Y2Be2SiO7 [P21] by an estimate of Ce³⁺'s light (r²SCAN+U ΔSCF and a learned potential's force constants) → est. emission FWHM per band (Ce³⁺ doublet, 300 K) 222 meV